Computed values

Formula  Symmetry  System  Functional  Remark  Result  observed
CuGaSeTe  Cc  -  TASK  -  electron effective mass m* 0.11 m₀  -
BiSnTaO$_{6}$  P$\bar{3}$1c  -  HSE06 hybrid DFT  -  calculated smallest direct band-gap energy E$_{g}$,dir 3.27 eV; calculated band gap with SOC 3.02 eV; calculated direct band gap with SOC 3.02 eV  -
YRhAl  Pnma  -  r2SCAN meta-GGA  -  atomic volume 19.1 Å3/atom  -
BaZnIn  C2/m  neutral interstitial indium (In$_{i}$), 24-atom cell, from the pure elements  HSE06 hybrid DFT  doubtful: it includes the strain energy of another functional's geometry  defect formation enthalpy ΔH$_{f}$ 0.18 eV  -
YPt$_{3}$Sb  I4mm  -  r2SCAN meta-GGA  -  plasma energy 3.60 eV; square root of the mean-square Fermi velocity 5.03 ×10⁵ m/s; product of electrical resistivity ρ and carrier mean free path λ 19.4 ×10⁻¹⁶ Ω m²; plasma frequency along the direction where it is lowest 3.40 eV; largest principal plasma frequency 3.98 eV; resistivity–mean free path product along the best axis 17.5 ×10⁻¹⁶ Ω m²  -
Sc3TiSn2N2  P3m1  -  MACE-MPA-0 (machine-learned potential)  without LO-TO splitting  top zone-centre optical mode 440 cm^-1  -
Ca$_{2}$Y$_{2}$AgAuTe$_{6}$  Amm2  +2% biaxial strain in the (001) plane, other dimensions held  HSEsol  -  calculated band-gap energy 1.37 eV  -
BaIn$_{2}$CrF$_{8}$  P$\bar{1}$  -  r²SCAN+U  -  Cr magnetic moment 3.04 Bohr magnetons  -
Nd$_{2}$NI$_{3}$  P$\bar{1}$  -  HSE06 hybrid DFT  4f levels left out  calculated band-gap energy 3.43 eV  -
ordered MgSe$_{0.2}$S$_{0.8}$  I4/mmm  sulfur on the selenium site (S$_{Se}$), in the growth that favours it most  r²SCAN with HSE06 band edges  Its formation energy is below zero at every Fermi level, so either the crystal takes up this defect in bulk, or a competing phase that would limit it isn't listed  formation energy (E$_{F}$ = E$_{g}$/2) -0.12 eV  -
Ga$_{15}$Sn$_{8}$IrO$_{40}$  Pm  -  r²SCANh  -  E$_{form}$ -1.87 eV per atom  -
Tl$_{3}$BS$_{3}$  P2$_{1}$/m  thallium on the sulfur site (Tl$_{S}$), site 2e at 0.33 0.25 0.57  r²SCAN with HSE06 band edges  further charges may be stable  zero-phonon energy for hole capture at a centre of charge +1 0.89 eV; relaxation energy for hole capture in charge state +1 0.43 eV; mean phonon energy ħω for hole capture at q = +1 49 meV; classical hole capture barrier (q = +1) 0.12 eV; vertical emission energy for radiative hole capture by the +1 state 0.46 eV; emission FWHM at 300 K for hole capture in charge state +1 0.40 eV  -
Pnma YFeO$_{3}$(100)/R$\bar{3}$c LaAlO$_{3}$(11$\bar{2}$0) interface  -  -  r²SCAN+rVV10 with HSE06 band edges  -  valence-band edge of the film above that of the substrate 0.596 eV; conduction-band edge of the film above that of the substrate -1.02 eV  -
ScZr$_{2}$Sb$_{2}$  P4/mbm  -  r2SCAN meta-GGA  -  reflectance (λ = 450 nm) 44 %; reflectance (λ = 550 nm) 46 %; reflectance (λ = 633 nm) 52 %; reflectance (λ = 650 nm) 52 %  -
BiAsO$_{4}$  I4$_{1}$/amd  on the lattice of BiTaO4  mBJ  -  calculated band-gap energy 4.24 eV  -
Sc$_{4}$Mg$_{3}$Ga  P4/mmm  -  r2SCAN meta-GGA  -  Sc 3d electron count per atom (filled states) 2.0; scandium 3d band centre (filled states only, Fermi level at zero) -1.07 eV; Ga 4s electron count per atom (filled states) 1.3; gallium 4s band centre (filled states only, Fermi level at zero) -6.43 eV; Ga 4p electron count per atom (filled states) 2.7; gallium 4p band centre (filled states only, Fermi level at zero) -2.24 eV  -
ZrCuGa  P6$_{3}$/mmc  -  r2SCAN meta-GGA  -  Zr 4d electron count per atom (filled states) 3.3; zirconium 4d band centre (filled states only, Fermi level at zero) -2.60 eV; Cu 3d electron count per atom (filled states) 9.6; copper 3d band centre (filled states only, Fermi level at zero) -3.84 eV; Ga 4s electron count per atom (filled states) 1.1; gallium 4s band centre (filled states only, Fermi level at zero) -6.97 eV  -
Ni$_{3}$Fe on a HfO$_{2}$ substrate  -  -  r2SCAN meta-GGA  a learned potential made the glass  workfunction of the detached gate metal 4.309 eV; unrelaxed interfacial separation energy per unit area 2.046 J m-2  -
MgAl2Se4  R-3m  -  DD-RSH-CAM  -  calculated band-gap energy 2.56 eV  -
In  I4/mmm  +3% uniaxial strain along [001]  HSE06 hybrid DFT  -  density of states within about 0.2 eV of the Fermi energy 0.378 states/eV per atom; ⟨v$_{F}$⟩ 17.71 10⁵ m/s  -
LaAuAsH  P3m1  -  v2-sregTM  -  m$_{h}$* (harmonic average over directions) 0.154 m₀  -
FeAuSb4  P21/c  -  MACE-MPA-0 (machine-learned potential)  -  VRH shear modulus G 24.71 GPa; VRH Young's modulus 65.63 GPa; Hill-averaged Poisson ratio 0.328; longitudinal wave velocity of the polycrystalline aggregate 3.284 km s⁻¹; shear sound speed (polycrystalline) 1.662 km s⁻¹; Debye characteristic temperature from elastic data 195.4 K  -
Na4Ce3PuS8  R-3m  -  r2SCAN meta-GGA  -  absolute local spin moment on Ce including SOC 0.98 Bohr magnetons; absolute local spin moment on Pu including SOC 4.57 Bohr magnetons  -
VPd$_{2}$  Immm  -  r2SCAN meta-GGA  -  atomic volume 14.4 Å3/atom  volume 14.18 Å³/atom (diffraction)